DFT results

With HSE06 hybrid DFT, we obtain for TiNbGaC (P63mc) a stiffness matrix element C33 of 298.2 GPa, a stiffness matrix element C44 of 134.5 GPa and a Poisson's ratio (Voigt–Reuss–Hill average) of 0.220. Calculations on fcc Ir (Fm-3m) with RPBE yield a stiffness matrix element C33 of 562 GPa, a stiffness matrix element C44 of 246 GPa and a stiffness matrix element C66 of 246 GPa. Measurements on it find a C44 of 256 GPa (fcc, 298 K). Calculations on cubic Y2O3 (#206) with HSE06+D3 yield a stiffness matrix element C33 of 232 GPa, a stiffness matrix element C44 of 77.7 GPa and a stiffness matrix element C66 of 77.7 GPa. In experiments on it, the C44 is 74.6 GPa (single crystal, 295 K, Brillouin spectroscopy). With SOGGA11, we obtain for Li2RhO2F (#164) a stiffness matrix element C33 of 169.7 GPa, a stiffness matrix element C44 of 44.63 GPa, a Poisson's ratio (Voigt–Reuss–Hill average) of 0.309, a longitudinal wave velocity of the polycrystalline aggregate of 5.871 km/s, a transverse acoustic velocity vT in polycrystalline form of 3.084 km/s and a ΘD (elastic) of 498.5 K. With DFT (PBEsol), we obtain for BaCaAu2 (P4/mmm) a stiffness matrix element C33 of 79.34 GPa, a stiffness matrix element C44 of 17.95 GPa, a directionally averaged bare plasma frequency of 4.806 eV, an ab-plane unscreened plasma frequency of 4.787 eV, a ħω_p,c of 4.845 eV and a direction-averaged ρλ of 13.84 10⁻¹⁶ Ω m². With DFT (PBEsol), we obtain for Rb2CaMgSb2 (#115) (constrained to the Rb2CaMgBi2 lattice) a stiffness matrix element C33 of 22.44 GPa, a stiffness matrix element C44 of 8.27 GPa, a Poisson's ratio (Voigt–Reuss–Hill average) of 0.222, a longitudinal wave velocity of the polycrystalline aggregate of 2.965 km/s, a transverse acoustic velocity vT in polycrystalline form of 1.772 km/s and a ΘD (elastic) of 173.5 K. With r²SCAN+rVV10, we obtain for huntite-type GdFe3(BO3)4 a stiffness matrix element C33 of 215 GPa, a stiffness matrix element C44 of 48.6 GPa and a stiffness matrix element C66 of 70.7 GPa. Calculations on calcite CaCO3 with r²SCAN+D4 yield a stiffness matrix element C33 of 90.6 GPa, a stiffness matrix element C44 of 36.8 GPa and a stiffness matrix element C66 of 47.5 GPa. When it is measured, the C33 is 80.1 GPa (calcite, single crystal, 298 K), the C44 is 32.65 GPa (calcite, single crystal, 298 K) and the C66 is 43.3 GPa (calcite, single crystal). Calculations on K2MgGeS4 (#121) with DFT (PBEsol) yield a stiffness matrix element C33 of 93.62 GPa, a stiffness matrix element C44 of 11.51 GPa, a Poisson's ratio (Voigt–Reuss–Hill average) of 0.264, a longitudinal wave velocity of the polycrystalline aggregate of 4.253 km/s, a transverse acoustic velocity vT in polycrystalline form of 2.408 km/s and a ΘD (elastic) of 279.4 K. With DFT (PBEsol), we obtain for Cu4S3Se (P-4m2) a stiffness matrix element C33 of 102.7 GPa, a stiffness matrix element C44 of 22.68 GPa, a Poisson's ratio (Voigt–Reuss–Hill average) of 0.427, a longitudinal wave velocity of the polycrystalline aggregate of 4.702 km/s, a transverse acoustic velocity vT in polycrystalline form of 1.679 km/s and a ΘD (elastic) of 218.6 K. Calculations on HfNb2Mo3 (#123) with DFT (PBEsol) yield a stiffness matrix element C33 of 313.4 GPa, a stiffness matrix element C44 of 43.05 GPa, a directionally averaged bare plasma frequency of 7.116 eV, an ab-plane unscreened plasma frequency of 7.494 eV, a ħω_p,c of 6.291 eV and a direction-averaged ρλ of 6.330 10⁻¹⁶ Ω m². With r2SCAN meta-GGA, we obtain for Ga2GeS (#122) a stiffness matrix element C33 of 105.4 GPa, a stiffness matrix element C44 of 48.35 GPa, a Poisson's ratio (Voigt–Reuss–Hill average) of 0.261, a longitudinal wave velocity of the polycrystalline aggregate of 5.082 km/s, a transverse acoustic velocity vT in polycrystalline form of 2.889 km/s and a ΘD (elastic) of 340.2 K. With SCAN, we obtain for rocksalt PbSe (#225) a stiffness matrix element C33 of 131 GPa, a stiffness matrix element C44 of 18.1 GPa and a stiffness matrix element C66 of 18.1 GPa. Experimentally, it has a C44 of 15.91 GPa (298 K). With HSE06 hybrid DFT, we obtain for SrPdRuGe2 (I-4m2) a stiffness matrix element C33 of 101.8 GPa, a stiffness matrix element C44 of 64.23 GPa, a Poisson's ratio (Voigt–Reuss–Hill average) of 0.221, a longitudinal wave velocity of the polycrystalline aggregate of 4.737 km/s, a transverse acoustic velocity vT in polycrystalline form of 2.837 km/s and a ΘD (elastic) of 348.9 K. With r²SCAN0, we obtain for MgCr2O4 (#63) a stiffness matrix element C33 of 412 GPa, a stiffness matrix element C44 of 147 GPa and a stiffness matrix element C66 of 132 GPa. With SCAN, we obtain for ZrSiS (#129) a stiffness matrix element C33 of 210 GPa, a stiffness matrix element C44 of 91.5 GPa and a stiffness matrix element C66 of 130 GPa.